DFT results

According to DFT (PBEsol), Ca2SeS2 (#12) (remark: without LO-TO splitting) has a highest-frequency Γ mode without LO–TO splitting of 269 cm-1.

At the PET-OMat-S (machine-learned potential) level, wurtzite ZnSe (P63mc) shows a V/N of 23.7 A^3/atom. Measurements on it find a volume of 22.39 Å³/atom (diffraction).